Calculated properties

Within PET-MAD-S 1.6 (machine-learned potential), TaWC (P3m1) (remark: without LO-TO splitting) is found to have a maximum zone-center phonon frequency (no LO-TO splitting) of 643 cm-1.

trigonal Cd2BaP2 (#164) was studied in GGA-PBEsol (remark: without LO-TO splitting), where its maximum zone-center phonon frequency (no LO-TO splitting) equals 258 cm-1. Experiment gives it a highest zone-centre phonon of 262 cm⁻¹ (powder, Raman).

Within CHGNet 0.3.0 (machine-learned potential), hexagonal NbB2 ((11-20)-plane biaxial strain: +2%) (remark: without LO-TO splitting) is found to have a maximum zone-center phonon frequency (no LO-TO splitting) of 547 cm-1.

GaAs (+2.4% uniaxial deformation along [110]) was studied in GGA-PBEsol (remark: without LO-TO splitting), where its maximum zone-center phonon frequency (no LO-TO splitting) equals 267 cm-1. In the lab, unstrained GaAs (F-43m) shows a highest zone-centre phonon of 269 cm⁻¹ (far-infrared ellipsometry).

niccolite (NiAs) (+1.5% [0001] uniaxial strain, lateral dimensions fixed) was studied in CHGNet 0.3.0 (machine-learned potential) (remark: without LO-TO splitting), where its maximum zone-center phonon frequency (no LO-TO splitting) equals 197 cm-1.

Within LDA, rock-salt LiCl (Fm-3m) (remark: without LO-TO splitting) is found to have a maximum zone-center phonon frequency (no LO-TO splitting) of 232 cm-1. Measurements on LiCl (Fm-3m) find a highest zone-centre phonon of 201 cm⁻¹ (film, far-infrared transmission).

Within MACE-MPA-0 (machine-learned potential), tetragonal AlGa2As2Sb (#119) (remark: without LO-TO splitting) is found to have a maximum zone-center phonon frequency (no LO-TO splitting) of 327 cm-1.

Within r²SCAN+rVV10, tetragonal BaC4O4 (#140) (remark: without LO-TO splitting) is found to have a maximum zone-center phonon frequency (no LO-TO splitting) of 1823 cm-1.

Within GGA-PBEsol, wurtzite CdSe (remark: without LO-TO splitting) is found to have a maximum zone-center phonon frequency (no LO-TO splitting) of 185 cm-1.

cubic W3Nb (#221) was studied in PET-MAD-S 1.6 (machine-learned potential) (remark: without LO-TO splitting), where its maximum zone-center phonon frequency (no LO-TO splitting) equals 258 cm-1.

Within r²SCAN, cubic Pd3TlO4 (#225) (remark: without LO-TO splitting) is found to have a maximum zone-center phonon frequency (no LO-TO splitting) of 607 cm-1.

Within PET-OMat-S (machine-learned potential), cubic In2Cd (#225) (remark: without LO-TO splitting) is found to have a maximum zone-center phonon frequency (no LO-TO splitting) of 98 cm-1.

tetragonal Bi2O2Se (#139) ((001)-plane biaxial strain: +0.75%) was studied in GGA-PBEsol (remark: without LO-TO splitting), where its maximum zone-center phonon frequency (no LO-TO splitting) equals 424 cm-1.

Within GGA-PBEsol, tetragonal Zn2MgS3 (#119) (remark: without LO-TO splitting) is found to have a maximum zone-center phonon frequency (no LO-TO splitting) of 385 cm-1.

Within GGA-PBEsol, cubic InSc3B (#221) (lattice parameters set to Sc3InN values) (remark: without LO-TO splitting) is found to have a maximum zone-center phonon frequency (no LO-TO splitting) of 542 cm-1.

Within EAM (force field), Ti2CuAl (I4/mmm) (remark: without LO-TO splitting) is found to have a maximum zone-center phonon frequency (no LO-TO splitting) of 310 cm-1.

Within GGA-PBEsol, rhombohedral ordered Hg0.5Zn0.5Se (#160) (remark: without LO-TO splitting) is found to have a maximum zone-center phonon frequency (no LO-TO splitting) of 209 cm-1.

Within GGA-PBEsol, rhombohedral NbZrC (#160) (remark: without LO-TO splitting) is found to have a maximum zone-center phonon frequency (no LO-TO splitting) of 624 cm-1.

Within GGA-PBEsol, tetragonal Ru2AgNi (#139) (remark: without LO-TO splitting) is found to have a maximum zone-center phonon frequency (no LO-TO splitting) of 245 cm-1.

hexagonal NbSiC2 (#186) was studied in optB88-vdW (remark: without LO-TO splitting), where its maximum zone-center phonon frequency (no LO-TO splitting) equals 697 cm-1.

hexagonal PdSe (#194) was studied in SevenNet-l3i5 (machine-learned potential) (remark: without LO-TO splitting), where its maximum zone-center phonon frequency (no LO-TO splitting) equals 125 cm-1.

CuZnP (F-43m) was studied in r²SCAN (remark: without LO-TO splitting), where its maximum zone-center phonon frequency (no LO-TO splitting) equals 208 cm-1.

Within r²SCAN, Ti (P6/mmm) (remark: without LO-TO splitting) is found to have a maximum zone-center phonon frequency (no LO-TO splitting) of 235 cm-1.

trigonal K3LiS2O8 (#164) was studied in r²SCAN (remark: without LO-TO splitting), where its maximum zone-center phonon frequency (no LO-TO splitting) equals 1207 cm-1.

hexagonal PtCd (#187) was studied in GGA-PBEsol (remark: without LO-TO splitting), where its maximum zone-center phonon frequency (no LO-TO splitting) equals 188 cm-1.

tetragonal AlAg (#141) was studied in PET-OMAD-S (machine-learned potential) (remark: without LO-TO splitting), where its maximum zone-center phonon frequency (no LO-TO splitting) equals 289 cm-1.

Within r²SCAN+rVV10, Be(N3)Cl (P21/m) (remark: without LO-TO splitting) is found to have a maximum zone-center phonon frequency (no LO-TO splitting) of 2416 cm-1.

Within GGA-PBEsol, orthorhombic ordered W0.5Mo0.5N (#25) (remark: without LO-TO splitting) is found to have a maximum zone-center phonon frequency (no LO-TO splitting) of 585 cm-1.

Within r²SCAN+rVV10, tetragonal ZrCl4 (#141) (remark: without LO-TO splitting) is found to have a maximum zone-center phonon frequency (no LO-TO splitting) of 354 cm-1.

zinc-blende BeS (F-43m) (-1.5% uniaxial strain along [111]) was studied in GGA-PBEsol (remark: without LO-TO splitting), where its maximum zone-center phonon frequency (no LO-TO splitting) equals 596 cm-1.

Within GGA-PBEsol, tetragonal Al5RuTa2 (#123) (remark: without LO-TO splitting) is found to have a maximum zone-center phonon frequency (no LO-TO splitting) of 351 cm-1.

rhombohedral CdCl2 (#166) (+0.8% uniaxial deformation along [11-20]) was studied in PET-MAD-S 1.6+D3(BJ) (machine-learned potential) (remark: without LO-TO splitting), where its maximum zone-center phonon frequency (no LO-TO splitting) equals 234 cm-1.